DFT results

* HfCoRu2B [P4/mmm]: r2SCAN net magnetic moment 0.00 μB per atom
* ordered HgTe0.75Se0.25 [Pmn21, orthorhombic]: r²SCAN+rVV10 net magnetic moment 0.00 μB per atom
* NiGa2S4 [P-3m1]: r²SCAN+rVV10 net magnetic moment 0.00 μB per atom
* Nb4Mn3Fe [Pmmm, orthorhombic], (010) plane strained biaxially by +0.8%: r2SCAN net magnetic moment 0.15 μB per atom
* MnCoP2 [Pmc21]: r2SCAN net magnetic moment 0.00 μB per atom
* GdMnRuGe2 [I-4m2, tetragonal]: PBEsol (remark: not the ground state) net magnetic moment 1.94 μB per atom
* SbTe [Fm-3m, cubic]: r²SCAN+rVV10 net magnetic moment 0.00 μB per atom
* Li3CaLuSiN4 [C2/m, monoclinic]: r2SCAN net magnetic moment 0.00 μB per atom
* ScNiPdPt [Pmmm, orthorhombic]: r2SCAN net magnetic moment 0.14 μB per atom
* RbCrSe2 [R-3m, rhombohedral], parallel magnetic moments: AM05 net magnetic moment 0.75 μB per atom
* PuSb [P4/mmm, tetragonal]: r²SCAN+rVV10 net magnetic moment 0.00 μB per atom [measured: PuSb (Fm-3m): saturation moment per atom 0.335 μB (magnetization along the easy [100] axis)]
* Sc13Ni2 [P-1]: r2SCAN net magnetic moment 0.00 μB per atom
* Ti5VBe2B10 [Amm2]: r2SCAN net magnetic moment 0.00 μB per atom
* Mn6ZnGaN2 [Fm-3m]: r2SCAN (remark: the magnetic order is undecided) net magnetic moment 0.00 μB per atom
* perovskite SmCrO3: r²SCAN+D4 (remark: in its own antiferromagnetic order; 4f moments left out) net magnetic moment 0.00 μB per atom
* double perovskite Sr2YOsO6: r2SCAN net magnetic moment 0.00 μB per atom